Simulation summary

compound, space group, case, theory, atomic volume [Å3/atom], experiment
VRu7, No. 187, -, r²SCAN, 13, -
La3RhSb, No. 62, -, r²SCAN+rVV10, 30, -
Pd2Ge, No. 139, -, r²SCAN+SOC, 16, -
MgPd5Al4, No. 123, -2% (100) biaxial strain, PET-OMAD-S (machine-learned potential), 14, -
Rb3La2NpTe6, No. 12, -, r²SCAN+rVV10, 40, -
In3GaO6, No. 148, -, HSEsol, 12, -
orthorhombic BaCu2S2, -, -, r²SCAN, 19, volume 19.51 Å³/atom (diffraction)
CdZn3O4, No. 38, -, r²SCAN, 14, -
MgZn7Ga12, No. 148, -, r²SCAN, 17, -
Zr4Si2CN, P-3m1, -, MS1, 16, -
NiInGe, F-43m, -, r²SCAN, 17, -
Ca2OsO6, No. 136, -, r²SCAN, 14, -
Sr2CaAu4Ga3, P-4m2, -, r²SCAN, 23, -
Ba2BN2H, No. 166, -, r²SCAN, 22, -
GaAlAsSb, No. 156, -3.6% (0001) biaxial strain, GGA-PBEsol, 24, -
Ga2TeSe, P-3m1, at 2 GPa, PET-OMAD-S+D3(BJ) (machine-learned potential), 24, -
ReB2-type RuB2, P63/mmc, -, optB86b-vdW, 9, RuB2 (Pmmn): volume 8.97 Å³/atom (diffraction)
MgVRh4Ga2, No. 123, -, MACE-MPA-0 (machine-learned potential), 14, -
Ag3Cu, P63/mmc, -, GGA-PBEsol, 15, -
Cd2Br3Cl, Pm, -, r²SCAN+rVV10, 28, -
CsKAu2Te2, No. 164, -, r²SCAN+rVV10, 33, -
C3H9AlO9, No. 148, -, r²SCAN+rVV10, 10, "volume 10.16 Å³/atom (150 K, diffraction)"
CsWSO6, No. 149, -, PET-OMat-S (machine-learned potential), 16, -
Ba3AlN3, No. 176, -, HSE, 24, -